Crystal & Space group & Case & lab value & Method & Remark & Result \\
\hline
monoclinic SrGeMoO$_5$ & C2/c & - & - & r²SCAN+U & - & mean atomic volume 13 Å³ per atom \\
tetragonal Ga$_2$In$_3$ & P4/mbm & - & - & DFT-r2SCAN & - & distance between nearest gallium atoms 2.58 Å; shortest In–Ga distance 2.95 Å \\
rhombohedral Ga$_2$InAgSc$_4$ & R$\bar{3}$m & - & - & DFT-r2SCAN & - & average QTAIM atomic volume of Sc 12.5 Å^3; average QTAIM atomic volume of Ag 26.4 Å^3; average QTAIM atomic volume of In 30.1 Å^3; average QTAIM atomic volume of Ga 26.8 Å^3 \\
hexagonal SnAuNd & P6$_3$/mmc & - & - & DFT-r2SCAN & - & ratio of absorption cross-section to particle volume for a small sphere suspended in water at wavelengths of 400 to 700 nm 18 μm²/μm³; ratio of absorption cross-section to particle volume for a small sphere suspended in water at wavelengths of 700 to 1350 nm 5.3 μm²/μm³ \\
LiCd4F10 & C2/m & - & - & DFT-r2SCAN & - & energy separation between the spin-up and spin-down valence band maxima 0.02 eV; opposite-spin conduction band edge above the CBM 2.37 eV \\
Ge(SO4)2 & C2/c & neutral O vacancy, site 8f at 0.15 0.42 0.58, O-rich & - & r²SCAN+rVV10 & - & formation energy before relaxation 2.04 eV; change in net magnetic moment 0.0 Bohr magnetons \\
LaAlTeO6 & P312 & - & - & DFT-r2SCAN & - & shear modulus of elasticity 66 GPa; E-modulus 172 GPa \\
SrCu9Si4 & I4/mcm & - & - & DFT-r2SCAN & - & absorptive part of the interband relative permittivity at 0.5 eV 35; absorptive part of the interband relative permittivity at 0.75 eV 43; absorptive part of the interband relative permittivity at 1 eV 48; absorptive part of the interband relative permittivity at 1.25 eV 38; absorptive part of the interband relative permittivity at 1.5 eV 28; absorptive part of the interband relative permittivity at 2 eV 27 \\
cubic NaBr (100) with a cubic TiN (100) overlayer & - & - & - & r²SCAN+rVV10 & this method failed a lab check: work of separation & separation work 0.360 J m-2 \\
Sc2O2Se & P63/mmc & - & - & DFT-r2SCAN & - & electron–LO-phonon coupling constant α$_e$ 1.30; electron polaron binding energy 83 meV; polaronic electron mass 1.0 m₀; α$_h$ 1.31; binding energy of the hole polaron 84 meV; hole polaron effective mass 1.1 m₀ \\
Li3RhO4 & Cmmm & - & - & PBEsol+SOC & - & total magnetic moment per atom 0.0 Bohr magnetons per atom \\
cubic MnNbSb & F$\bar{4}$3m & - & - & DFT-r2SCAN & - & magnetisation μ$_{0M}$ 0.21 T; electron spin polarisation at ε$_F$ -100 % \\
GaAl2P2Sb & Imm2 & - & - & DFT-r2SCAN & - & orientationally averaged effective hole mass (harmonic average) 0.260 m₀ \\
hexagonal W$_3$InO$_9$ & P6mm & - & - & r²SCAN+U & - & mean atomic volume 14 Å³ per atom \\
delafossite copper(I) ferrite & - & - & formation enthalpy -512.9 kJ/mol (298 K, Kubaschewski's thermochemical tables) & DFT-HSE06 & - & E$_f$ -1.3 eV atom⁻¹ \\
tetragonal MgLaGeSi & I4$_1$/amd & - & - & DFT-r2SCAN & - & λ at the reflectance dip 690 nm; reflectivity at the dip 49 % \\